DFT results

formula & symmetry & system & theory & theoretical band-gap energy [eV] & experiment \\
\hline
Ag2GaSSe3Tl & P1 & - & r²SCAN & 0.24 & - \\
BaBi2O6Sr & Cm & - & GGA-PBEsol & 0.19 & - \\
Ni2Te & Cmcm & +0.5% biaxial strain in the (010) plane & HSE12 & 0.00 & - \\
boron nitride & Fm-3m & - & evGW0@r²SCAN & 2.00 & BN (hexagonal, P63/mmc): band gap 5.9 eV \\
Ga2In2S3Se & R3m & +2% biaxial strain in the (0001) plane, other dimensions held & rVV10 & 0.19 & - \\
Mn3S4Se2 & P3m1 & - & HSE & 0.00 & - \\
AlInP2 & P3m1 & - & evGW0@r²SCAN & 2.38 & Al0.5In0.5P (alloy, F-43m): smallest direct gap 2.69 eV (film, 5 K) \\
CoS3Sb & Pnma & - & HSE & 1.05 & - \\